Laboratory data

- NiMnSb (half-Heusler, F-43m, Z = 4): volume of the conventional unit cell (lab-measured) 208 Å³
- Fe2As (C38, P4/nmm, Z = 2): volume of the conventional unit cell (lab-measured) 79 Å³
- CoU (CoU type, I213, 16 atoms per cell): volume of the conventional unit cell (lab-measured) 257 Å³
- UPt3 (P63/mmc, Z = 2, 300 K): volume of the conventional unit cell (lab-measured) 140 Å³
- Sm (β, hcp, P63/mmc, 2 atoms per cell, above 734 C): volume of the conventional unit cell (lab-measured) 68 Å³
- NbC (Fm-3m, Z = 4, diffraction): volume of the conventional unit cell (lab-measured) 85 Å³
- KPrP4O12 (P21, Z = 2, 296 K, diffraction): volume of the conventional unit cell (lab-measured) 494 Å³
- EuCoGe3 (BaNiSn3-type tetragonal, I4mm, 10 atoms per cell, single crystal, x-ray diffraction): volume of the conventional unit cell (lab-measured) 184 Å³
- NaHoGeO4 (Pnma, Z = 4, polycrystal, 295 K, powder X-ray diffraction): volume of the conventional unit cell (lab-measured) 388 Å³
- PbO (tetragonal, P4/nmm, Z = 2): volume of the conventional unit cell (lab-measured) 79 Å³
- C12H9BrN2 (P-1, 48 atoms per cell, 293 K, diffraction): volume of the conventional unit cell (lab-measured) 533 Å³
- GdFe2 (C15 Laves (MgCu2 type), Fd-3m, 24 atoms per cell): volume of the conventional unit cell (lab-measured) 405 Å³
- DyBi (Fm-3m, 8 atoms per cell, powder X-ray diffraction at room temperature): volume of the conventional unit cell (lab-measured) 244 Å³
- Ti2Rh (MoSi2 type, I4/mmm, 6 atoms per cell): volume of the conventional unit cell (lab-measured) 94 Å³
- Sr3Cr2O8 (R-3m, hexagonal axes, Z = 3, diffraction): volume of the conventional unit cell (lab-measured) 542 Å³
- PdTe (NiAs type, P63/mmc, 4 atoms per cell): volume of the conventional unit cell (lab-measured) 84 Å³